DFT results

Task: estimate the GFN1-xTB (tight binding) result for Ga₄P₂AsSb (P3m1) (+3% equibiaxial strain in (0001)).
Answer: strain energy 16.82 meV atom⁻¹ and mean biaxial stress (tension positive) 3.481 GPa

Task: estimate the r²SCAN result for rutile (TiO₂).
Answer: ion-clamped dielectric constant 7.00, refractive index 2.64, n_max − n_min 0.230, below-gap reflectance 0.204, electronic part of the polarisability (αel) 4.97 Å³ per formula unit and highest LO frequency of the IR-active modes 793 cm⁻¹
As measured, it has an electronic permittivity of 6.34 (average over crystal directions), a refractive index of 2.903 (rutile, at 589 nm, higher of two principal indices) and a size of the birefringence of 0.287 (rutile, mean value).

Task: estimate the r2SCAN+rVV10 with HSE06 band edges result for P4/mmm NbIr(100) on Fm-3m Mg2Ge(111) (remark: this method failed a lab check: a barrier's change between two metals on one substrate).
Answer: Ec − EF at the interface 0.17 eV and EF − Ev at the interface 0.26 eV

Task: estimate the r²SCAN result for LaPtGe (I4₁md).
Answer: mean onsite force constant of the lanthanum atoms 72 N/m, mean onsite force constant of the platinum atoms 111 N/m and mean onsite force constant of the germanium atoms 130 N/m

Q: What does HSE06 give for a neutral V_{Te} center (site 3 of 6) in Sc₂Te₃ (P1̄) (40-atom supercell)?
A: The calculated largest energy gap near the Fermi level is 1.078 eV and the calculated HOMO-LUMO energy gap ΔEHL is 0.000 eV.

Task: estimate the r2SCAN+U result for hematophanite-type Pb₄Fe₃O₈Br.
Answer: average volume of lead atoms by Bader partitioning 21.1 Å3, average volume of iron atoms by Bader partitioning 8.2 Å3, average volume of oxygen atoms by Bader partitioning 12.6 Å3 and average volume of bromine atoms by Bader partitioning 32.6 Å3

Q: What does r2SCAN+rVV10 with HSE06 band edges give for a V_{Sb} center in antimonselite (Sb₂Se₃) (Wyckoff site 4c, atomic coordinates 0.03, 0.25, 0.17) (remark: further charges may be stable)?
A: The emission FWHM at 300 K for hole capture in charge state 0 is 0.41 eV.

Task: estimate the HSE06 result for Mg2TiO4 (P4122).
Answer: ion-clamped dielectric constant 3.58, refractive index 1.89, n_max − n_min 0.018, below-gap reflectance 0.095 and electronic part of the polarisability (αel) 8.28 Å³ per formula unit
In the lab, Mg2TiO4 (cubic, Fd-3m) shows a refractive index of 1.959 (at 589 nm).

Q: What does r²SCAN give for HfCoIn₅ (P4/mmm)?
A: The D(E) averaged from about 0.2 eV below to about 0.2 eV above EF is 0.430 states/eV per atom, the arithmetic mean of the Voigt and Reuss shear moduli is 37.20 GPa, the isotropic Young's modulus in the Voigt–Reuss–Hill (VRH) scheme is 98.32 GPa, the stiffness matrix element C11 is 151.0 GPa, the stiffness matrix element C12 is 51.00 GPa and the stiffness matrix element C13 is 69.20 GPa.

Q: What does r2SCAN+rVV10 give for C₂H₅LiS (P2₁/c)?
A: The overall nucleus-to-nucleus thickness of the 2D sheet is 6.69 Å, the layer-to-layer distance in the crystal is 7.82 Å and the minimum interlayer atom–atom distance is 2.43 Å.

Q: What does EAM (force field) give for WPt₃ (I4/mmm) (P = 5 GPa)?
A: The lowest zone-center optical phonon frequency (negative if imaginary) is 94.92 cm⁻¹.

Q: What does HSE03 give for a (10-11) film of Zr3O2 (about 12 Å thick)?
A: The calculated VBM–CBM gap is 0.00 eV.

Q: What does r2SCAN with HSE06 band edges give for La on Hg's site in HgBeSe2 (I-42d) (remark: further charges may be stable)?
A: The number of unpaired electrons in the +1 charge state is 0.00 and the number of unpaired electrons in the 0 charge state is 1.

Q: What does r2SCAN+rVV10 give for CaLaPS (R3m) (at 600 K)?
A: The lattice thermal conductivity (κl) along [100] is 3.8 W m-1 K-1, the κph ∥ b is 3.8 W m-1 K-1 and the κL,c is 2.3 W m-1 K-1.

Q: What does r²SCAN give for Ta14NbAl (Cmmm)?
A: The average volume of tantalum atoms by Bader partitioning is 18.1 Å3, the average volume of niobium atoms by Bader partitioning is 17.0 Å3 and the average volume of aluminum atoms by Bader partitioning is 15.0 Å3.

Task: estimate the r²SCAN result for antifluorite Li2Se (Fm-3m).
Answer: average volume of lithium atoms by Bader partitioning 3.8 Å3 and average volume of selenium atoms by Bader partitioning 46.1 Å3